vdW-DF-cx predicts that Ho4Cd (I4/mmm) has an average volume per atom of 27.3 Å^3/atom. r2SCAN+U predicts that johannsenite (CaMnSi<sub>2</sub>O<sub>6</sub>) has a mean vibrational wavenumber of the Ca sublattice of 205 cm^-1, a mean vibrational wavenumber of the Mn sublattice of 201 cm^-1, a mean vibrational wavenumber of the Si sublattice of 581 cm^-1 and a mean vibrational wavenumber of the O sublattice of 495 cm^-1. PBEsol gives RuCu<sub>2</sub>Al<sub>4</sub> (R-3m, No. 166) a bulk elastic modulus of 132 GPa. r2SCAN predicts that TaAuAl<sub>2</sub> (P4/mmm, No. 123) has a reflection dip wavelength λ<sub>dip</sub> of 570 nm and a reflectance at the dip of 42 %. r2SCAN gives Hf<sub>2</sub>FeP (P2<sub>1</sub>/m, No. 11) a single-crystal elastic constant C44 of 124 GPa, a single-crystal elastic constant C55 of 86.4 GPa, a single-crystal elastic constant C66 of 109 GPa, a single-crystal elastic constant C15 of -13.9 GPa, a single-crystal elastic constant C25 of 11.9 GPa and a single-crystal elastic constant C35 of -8.6 GPa. r2SCAN gives Ho<sub>8</sub>Ir<sub>24</sub>B<sub>5</sub> (Pm-3m, No. 221) an average volume per atom of 15.0 Å^3/atom. r2SCAN predicts that ordered BeTe<sub>0.5</sub>S<sub>0.5</sub> (I-42d, No. 122) (at 300 K) has a third-order force as a percentage of the second-order force for classical thermal displacements of 16, a percent of heat-carrying phonon scattering due to four-phonon processes of 3 and a coherence contribution to lattice thermal conductivity in percent of 0.00. r2SCAN gives U2Ta3Ge4 (Pnma) an average Bader charge of U of 1.25 e, an average Bader charge of Ta of 0.80 e and an average Bader charge of Ge of -1.22 e. r2SCAN gives Cs<sub>5</sub>Te<sub>3</sub> (I4/m, No. 87) an E<sub>f</sub> of -1.21 eV/atom. HSE06 predicts that SiTeSe (P2<sub>1</sub>/c, No. 14) has a calculated lowest direct bandgap of 2.52 eV. r2SCAN+rVV10 predicts that Mn2SnS6 (C2/m) (at 300 K) has a κ-weighted median phonon group velocity for transport along the least conductive direction of 1.5 km s⁻¹ and a κ-weighted median phonon lifetime for transport along the least conductive direction of 63 ps. r2SCAN predicts that SrPd3Ag9 (C2/m) has an average volume per atom of 18.6 Å^3/atom. GW (G0W0@HSE06) predicts that Zn<sub>4</sub>O<sub>3</sub>S (Pmn2<sub>1</sub>, No. 31) has a calculated E<sub>gap</sub> of 3.42 eV. r2SCAN gives lutetium pyrosilicate (C2/m, No. 12) a Fröhlich polaron binding energy E<sub>p</sub> (hole) of 405 meV and a Fröhlich binding energy for electrons of 147 meV. HSE06+SOC gives positive charge carriers (holes) in Ba<sub>3</sub>Ta<sub>2</sub>O<sub>8</sub> (R-3m, No. 166) a Seebeck coefficient α for a doping density of 1e+18/cm³ at 600 K of 834 μV K⁻¹, a Seebeck coefficient α for a doping density of 1e+19/cm³ at 600 K of 636 μV K⁻¹, a Seebeck coefficient α for a doping density of 1e+20/cm³ at 600 K of 438 μV K⁻¹ and a Seebeck coefficient α for a doping density of 1e+21/cm³ at 600 K of 239 μV K⁻¹. HSE06 predicts that the (010) surface of CuGaO2 (Pna21) (ending in O over CuGa, from the bulk band edges) has an E<sub>vac</sub> − E<sub>VBM</sub> of 6.69 eV. r2SCAN predicts that amorphous Fe66Si17P9B8 (remark: a learned potential made the glass) has a volumetric mass density of 6.687 g/cm³, a mean coordination of 11.755, a mean bond length ⟨d⟩ of 2.503 Å and a formation energy of -0.097 eV/atom. r2SCAN+rVV10 gives C<sub>10</sub>H<sub>22</sub>MgO<sub>2</sub> (C2/c, No. 15) a density of states effective mass for electrons of 4.8 m_e, a N<sub>c</sub> at 300 K of 2.7e+20 cm⁻³, an energy separation to the next conduction band of 0.21 eV, an effective mass of holes of 18 m_e, a density of states effective mass of holes of 15 m_e and a N<sub>v</sub> at 300 K of 1.4e+21 cm⁻³. r2SCAN with HSE06 band edges gives interstitial S in CuBS2 (I-42d) (in the growth that favours it most) an E<sub>form</sub> at the VBM (q = +1) of 4.05 eV, an E<sub>form</sub> at the VBM (q = 0) of 3.98 eV, an E<sub>form</sub> at the VBM (q = -1) of 6.80 eV and an E<sub>form</sub> at the VBM (q = -2) of 9.56 eV. r2SCAN predicts that Mn<sub>2</sub>PdPt (I4/mmm, No. 139) has a real dielectric function ε<sub>1</sub>(633 nm) of 11 and an imaginary part of the dielectric constant at a wavelength of 633 nm of 52. r2SCAN gives Y<sub>6</sub>CTe<sub>2</sub> (P2<sub>1</sub>/c, No. 14) a θ<sub>CW</sub> of 64 K. r2SCAN with HSE06 band edges predicts that a vacancy on the zinc sublattice in silver zinc phosphate (P2<sub>1</sub>, No. 4) (site 2a at 0.48 0.69 0.17, in equilibrium with the phases into which the crystal would decompose) (remark: further charges may be stable) has an E<sub>form</sub> at the VBM (q = -1) of 3.12 eV and an E<sub>form</sub> at the VBM (q = -2) of 5.57 eV. r2SCAN+rVV10 gives ZrNbGa (I4/mmm, No. 139) a G of 49 GPa and a modulus of elasticity of 132 GPa. r2SCAN shifted to the HSE06 gap gives CsCaHF<sub>2</sub> (P4/mmm, No. 123) a direct absorption edge (α = 1 μm⁻¹) of 5.79 eV, a calculated absorption onset relative to the band gap of 0.19 eV, a direct absorption edge (α = 10 μm⁻¹) of 6.10 eV, an optical absorption coefficient for vertical transitions at a wavelength of 589 nm of 0.00 per μm and an ideal solar cell efficiency for a 0.5 μm thick absorber with direct absorption only of 0.0 %. r2SCAN predicts that Na<sub>2</sub>Nb<sub>4</sub>O<sub>11</sub> (R-3c, No. 167) has an E<sub>f</sub> of -2.81 eV/atom. Eliashberg theory (on r2SCAN's linear response, with PBEsol's spin-orbit correction) gives Ta2NbNi2RuB4 (Pmm2) (spin-orbit: if heavy) an isotropic Eliashberg T<sub>c</sub> (r2SCAN, SOC-corrected where applicable) of 10.5 K, an anisotropic Migdal–Eliashberg critical temperature T<sub>c</sub> (r²SCAN, SOC-corrected where applicable) of 11.1 K, a λ<sub>ep</sub> (r2SCAN, with any SOC correction) of 1.10, a logarithmic average phonon frequency ω<sub>log</sub> in r2SCAN, including any spin-orbit correction of 13.9 meV, a r2SCAN electronic specific heat coefficient γ, including any spin-orbit correction of 27.32 mJ/(mol K²) and a clean-limit λ<sub>L</sub> (r2SCAN, SOC-corrected where applicable) of 110 nm. r2SCAN with HSE06 band edges gives Tm on Ac's site in TmAcWO6 (P312) (in the growth that favours it most) a ΔH<sub>f</sub> (E<sub>F</sub> = E<sub>VBM</sub> + E<sub>g</sub>/2) of 1.59 eV. r2SCAN+rVV10 predicts that Pt<sub>2</sub>PTe<sub>2</sub> (P6<sub>3</sub>/mmc, No. 194) has a P-site V<sub>zz</sub> of 1.15 ×10²¹ V/m², a (V<sub>xx</sub> − V<sub>yy</sub>)/V<sub>zz</sub> at the P site of 0.00, a Te-site V<sub>zz</sub> of -3.78 ×10²¹ V/m² and a (V<sub>xx</sub> − V<sub>yy</sub>)/V<sub>zz</sub> at the Te site of 0.00. r2SCAN predicts that the (110) surface of Hf3Be2C4 (Pnnm) has a surface formation energy of 2.10 J m-2. r2SCAN gives SrAl2Si2 (P-3m1) a bulk elastic modulus of 64 GPa. As measured, it has a bulk modulus of 64 GPa (alpha, trigonal CaAl2Si2-type, powder, 300 K, high-pressure synchrotron XRPD). r2SCAN+rVV10 predicts that Y<sub>4</sub>BiSb<sub>2</sub>Se (P2/m, No. 10) has a calculated E<sub>gap</sub> of 0.00 eV. r2SCAN+U predicts that cobalt metastannate (R3c, No. 161) has an average electron effective mass of 0.29 m_e.